Calculated properties

Task: estimate the r2SCAN result for Sc6AsP2Te3 (space group C2/m).
Answer: V<sub>zz</sub>(As) -0.22 ×10²¹ V/m², η<sub>Q</sub>(As) 0.78, abs(C<sub>Q</sub>) for As 1.65 MHz, highest zero-field quadrupole resonance frequency of the As nuclei 0.905 MHz, V<sub>zz</sub>(P) 0.08 ×10²¹ V/m² and η<sub>Q</sub>(P) 0.03

Task: estimate the r²SCAN+U result for NaFeF4 (space group P21/c).
Answer: maximum magnetic moment on an individual atom 4.02 Bohr magnetons, saturation magnetisation μ_0M_s 0.00 T and energetic preference for ferromagnetism over the lowest-lying alternative ordering -68 meV per magnetic atom

Q: What does HSE06 give for the (101) surface plane of cesium tellurate (Cs<sub>2</sub>TeO<sub>4</sub>) (space group Pnma) (outermost layer 2 O, subsurface Cs, from the bulk band edges)?
A: The surface electron affinity χ is 2.3 eV.

Task: estimate the r²SCAN with HSE06 band edges result for S<sub>In</sub> in InPS<sub>4</sub> (space group I-4) (under the most favorable growth conditions for the defect).
Answer: formation energy with the Fermi level at midgap 1.19 eV

Q: What does r2SCAN give for CuHf<sub>2</sub>F<sub>11</sub> (space group C2/c)?
A: The E_above_hull is 75 meV atom⁻¹, the atomization energy per atom is 5.19 eV atom⁻¹, the mass density is 5.76 g/cm3 and the spin-orbit-corrected formation energy per atom is -3.309 eV atom⁻¹.

Task: estimate the PBEsol result for BaLa2SnO6 (space group R3).
Answer: lowest q = 0 optical phonon frequency ν<sub>opt</sub> (minus sign if imaginary) 82.46 cm-1, average high-frequency dielectric constant 4.410, directionally averaged long-wavelength refractive index 2.100 and optical birefringence (extraordinary minus ordinary) -0.074

Task: estimate the HSE06 result for demicheleite-(Br) (bismuth sulfobromide).
Answer: computed E<sub>g</sub> (direct) 2.82 eV, computed band gap in the presence of spin-orbit coupling 2.05 eV and computed minimum vertical band gap in the presence of SOC 2.11 eV
In the lab, BiSBr (Pnma) shows a band gap of 1.95 eV (experimental value quoted from Springer Materials). In the lab, BiSBr (Pnma) shows a smallest direct gap of 2.25 eV (nanostructure, optical absorption).

Q: What does r2SCAN give for Hf<sub>2</sub>RhAu<sub>3</sub> (space group P4mm)?
A: The atomic volume is 18 Å3/atom.